In0.625Mo0.375N (P6_3mc), statistically disordered mixed crystal
functional: r²SCAN
remark: The cell didn't keep the structure that is given, since its atoms moved up to 1.7 Å from their sites and it was strained by 5%, so its values are those of a distorted form
volume: 14.7 Å³ per atom

Na2Be2PAs (P-6m2)
functional: vdW-DF-cx
volume: 18.1 Å³ per atom

Nb2Mo4O17 (P-1)
functional: r²SCAN
volume: 14.0 Å³ per atom

rhombohedral perovskite KNbO3, biaxially strained by -2% in the (11-20) plane
functional: r²SCAN+D3(BJ)
volume: 12.5 Å³ per atom
measured: unstrained KNbO3 (P4mm): volume 12.98 Å³/atom (diffraction)

SrCa2YPd (P4/mmm)
functional: r²SCAN
volume: 36.7 Å³ per atom

Co2AlSn2 (P-3m1), biaxially strained by -1% in the (10-10) plane
functional: BLYP
volume: 17.2 Å³ per atom

CsAgPuCl5 (C2/c)
functional: r²SCAN+rVV10
volume: 32.4 Å³ per atom

FeZnGa2 (P4_2/mnm)
functional: r²SCAN
volume: 15.7 Å³ per atom

La2CuGaS5 (Cmc21)
functional: r²SCAN
volume: 21.7 Å³ per atom

NiGe (F-43m)
functional: r²SCAN
volume: 18.2 Å³ per atom
measured: NiGe (Pnma): volume 13.40 Å³/atom (diffraction)

SnPt2S2Se4 (C2/m)
functional: rVV10
volume: 22.5 Å³ per atom

La4AsP3 (Cmmm)
functional: r²SCAN+rVV10
volume: 28.1 Å³ per atom